With r2SCAN, we obtain for Sc2TiRh5B2 (P4/mbm) a mass per unit volume of 8.36 g/cm3, a formation energy ΔE_cp relative to the most competing phases of -22 meV per atom, a cohesive energy of 6.17 eV per atom and a N(E_F) of 0.21 per eV per atom. Calculations on NaCl-type NdN (temperature: 600, doping: 20) with scattering in proportion to the density of states in r2SCAN with spin-orbit coupling yield an n-type Seebeck coefficient S (n = 10²⁰ cm⁻³, T = 600 K, scattering rate ∝ DOS) of -50 uV/K and a S (p = 10²⁰ cm⁻³, T = 600 K, τ⁻¹ ∝ DOS) of -25 uV/K. With PBEsol, we obtain for LaSF (P4/nmm) (-1.5% biaxial strain in the (001) plane) a cell volume per atom of 18.1 Å³ per atom. As measured, unstrained LaSF (P4/nmm) has a volume of 18.96 Å³/atom (diffraction). With r2SCAN, we obtain for trigonal Cu₂SeS (P3m1) a formation energy ΔE_cp relative to the most competing phases of 35 meV per atom and a N(E_F) of 0.74 per eV per atom. With r2SCAN+rVV10, we obtain for monoclinic CsTlSeS₂ (Cc) a mass per unit volume of 5.31 g/cm3, a formation energy ΔE_cp relative to the most competing phases of 48 meV per atom and a cohesive energy of 3.04 eV per atom. Calculations on monoclinic Cd(NH₃)I (C2/m) with the Bethe-Salpeter equation (on r2SCAN's bands) yield a BSE-calculated electron–hole binding energy of the lowest-lying spin-singlet exciton of 0.407 eV, a first bright exciton energy above S_1 of 0.000 meV and an exciton singlet–triplet splitting of 485.7 meV. Calculations on phenacite-type Ge₃N₄ with r2SCAN yield a highest Γ-point phonon frequency without LO–TO splitting of 917 cm-1, a wavenumber of the most intense infrared absorption band of 761 cm-1, an IR intensity ratio I_max/ΣI of 54 %, an IR intensity of the strongest mode of 3966 km/mol per formula unit and a total integrated infrared absorption intensity per unit volume of 84.43 km/mol per Å³. In experiments on Ge3N4 (Fd-3m), the highest zone-centre phonon is 856 cm⁻¹ (powder, Raman spectroscopy). Calculations on KGdTe2 (R-3m) with PBE yield a mass per unit volume of 5.09 g/cm3, a formation energy ΔE_cp relative to the most competing phases of -135 meV per atom and a cohesive energy of 3.77 eV per atom. Calculations on tetragonal Ce₃Fe₂Al₁₃ (P4̄m2) with r2SCAN yield an E_f of -0.24 eV per atom. Calculations on orthorhombic TiSe (Pnma) with LDA (remark: doubtful: it includes the strain energy of another functional's geometry) yield an E_f of -1.22 eV per atom. When TiSe (phase not stated) is measured, the formation enthalpy is -222 kJ/mol (298.15 K, provisional value, uncertainty 42 kJ/mol, phase homogeneity range uncertain, calorimetry). With r2SCAN, we obtain for KLiNiO2 (P4/nmm) an E_f of -1.42 eV per atom. Calculations on tetragonal Tl₂Sr₂CaCu₂O₈ (I4/mmm) with r2SCAN yield a mass per unit volume of 7.06 g/cm3, a cohesive energy of 4.42 eV per atom and a N(E_F) of 0.11 per eV per atom. Calculations on Si-doped AlAs (10^17.2 cm⁻³) grown at 900 °C with an anion share of 0.1 with VASP (PBEsol) (remark: in holes, at the solubility limit) yield a log₁₀(doping limit/cm⁻³) of 17.65. With PET-OMAD-S (machine-learned potential), we obtain for trigonal HgZnSe₂ (P3m1) an elastic modulus C44 of 17.67 GPa, a Poisson's ratio from the Hill-averaged bulk and shear moduli of 0.345, a longitudinal wave velocity of the polycrystalline aggregate of 3.410 km/s, a shear sound speed (polycrystalline) of 1.660 km/s and a θ_D^el of 188.8 K. Calculations on rock-salt BaTe (Fm3̄m) ((110) biaxial strain, ε = -1%) with GW (G0W0@PBE) yield a calculated band gap of 2.42 eV. Calculations on HgGa3 (R-3m) with PBEsol yield an E_f of 0.04 eV per atom.